Simulation summary

* W$_2$NbTe$_2$Se$_4$ (space group P3m1, no. 156): r²SCAN+rVV10 d ln μ/d ln V of the magnetic moment μ 0.01, modulus of hydrostatic compression 33.4 GPa
* YLaSeS (space group R3m, no. 160): r2SCAN La 5d PDOS per atom integrated over occupied states 2.2, La 4f PDOS per atom integrated over occupied states 0.2, band center ε_4f − E$_F$ of occupied La states -2.33 eV, Y 4d PDOS per atom integrated over occupied states 2.1, Se 4p PDOS per atom integrated over occupied states 4.6, band center ε_4p − E$_F$ of occupied Se states -4.54 eV
* HfNCl on GaGeTe: r²SCAN+rVV10 with HSE06 band edges (remark: this method failed a lab check: barrier for holes) band offset VBM(GaGeTe) − VBM(HfNCl) 2.216 eV
* SnPdSc (space group P$\bar{6}$2c, no. 190): HSE06 (remark: doubtful) density of states N(E) averaged over approximately E$_F$ ± 0.4 eV 0.326 states/eV per atom
* SnTiMn$_2$O$_6$ (space group R3, no. 146): r²SCAN+U and HSE06 highest thickness-shear piezoelectric coupling K² 3.7 %, maximum clamped-film piezoelectric constant e$_{31}$,f 0.78 C m⁻², energy-harvesting figure of merit FOM_max 3.1 GPa
* GaInZnTeSe$_3$ (space group P1, no. 1), p-type carriers: HSE06 + SOC S (600 K, doping 1e+18 cm⁻³) 571 μV K⁻¹, S (600 K, doping 1e+19 cm⁻³) 376 μV K⁻¹, S (600 K, doping 1e+20 cm⁻³) 205 μV K⁻¹, S (600 K, doping 1e+21 cm⁻³) 94 μV K⁻¹
* WAl3 (space group C2/m), (40-1) surface: r2SCAN specific surface energy 2.05 J/m2
* Zr$_3$ON (space group R$\bar{3}$, no. 148): r2SCAN Zr-projected mean phonon frequency 190 cm^-1, O-projected mean phonon frequency 384 cm^-1, N-projected mean phonon frequency 480 cm^-1
* RuNi$_4$Cr (space group C2/m, no. 12): r2SCAN magnetization M 0.00 μ_B/atom
* Ir$_6$Sc$_2$B (space group Fm$\bar{3}$m, no. 225): PET-OMAD-S (machine-learned potential) lowest zone-center optical phonon frequency (negative if imaginary) 109.6 cm^-1
* LiSrIn4 (space group Cmcm), (100) surface: r2SCAN workfunction 3.62 eV
* V$_2$CaO$_5$ (space group Pmmn, no. 59): r²SCAN+U specific heat capacity at 300 K 0.669 J g⁻¹ K⁻¹
* IrSnCa$_2$O$_6$ (space group P2$_1$/c, no. 14): r2SCAN calculated bandgap 0.38 eV
* monoclinic HfO2 (space group P21/c), Ca on Hf's site next to In on Hf's site: HSE06 pairing energy for ($\mathrm{Ca_{Hf}}$–$\mathrm{In_{Hf}}$)[3-] from $\mathrm{Ca_{Hf}}$[2-] + $\mathrm{In_{Hf}}$[-] (positive = bound) -0.33 eV
* B32 ZnLi: r2SCAN volume per atom 14.2 A^3/atom; vs experiment: volume 15.14 Å³/atom (diffraction)
* IGZO (space group Cmcm, no. 63): GW (G0W0 from r²SCAN) calculated bandgap 3.17 eV; vs experiment: ZnInGaO4 (R-3m): band gap 3.5 eV (single crystal)